Computed values

- La3ScSi2 (space group Immm): r2SCAN meta-GGA saturation magnetic polarisation Js 0.14 T, spin polarization P at the Fermi energy 15 %
- LiEuAs (space group Pnma): r2SCAN meta-GGA saturation magnetic polarisation Js 1.24 T, spin polarization P at the Fermi energy 100 %
- AgPdTeO6 (space group P-31c): r2SCAN meta-GGA saturation magnetic polarisation Js 0.11 T, spin polarization P at the Fermi energy -97 %
- (O2)SnF5 (space group C2): r2SCAN+rVV10 saturation magnetic polarisation Js 0.11 T
- K2MgNp3O12 (space group P-1): r2SCAN+U saturation magnetic polarisation Js 0.037 T
- C8H24F6N2Tc (space group R-3): r2SCAN+rVV10 saturation magnetic polarisation Js 0.10 T
- Rb2RhCl4F2 (space group C2/m): r2SCAN+rVV10 saturation magnetic polarisation Js 0.054 T
- Sc6RhSn2 (space group P-62m): r2SCAN meta-GGA saturation magnetic polarisation Js 0.17 T, spin polarization P at the Fermi energy 39 %
- Na3Mn2ZrSe6 (space group C2/m): r2SCAN meta-GGA saturation magnetic polarisation Js 0.39 T, spin polarization P at the Fermi energy 100 %
- Cs4Np3Si4O17 (space group C2/m): r2SCAN+U saturation magnetic polarisation Js 0.070 T
- L12-ordered CoNi3: r2SCAN meta-GGA saturation magnetic polarisation Js 1.14 T, spin polarization P at the Fermi energy -80 %; vs expt.: CoNi3 (alloy, Fm-3m): saturation moment per atom 0.9625 μB (magnetic induction)
- FeRhPd2Pt2 (space group Pmc2_1): r2SCAN meta-GGA saturation magnetic polarisation Js 0.66 T, spin polarization P at the Fermi energy -1 %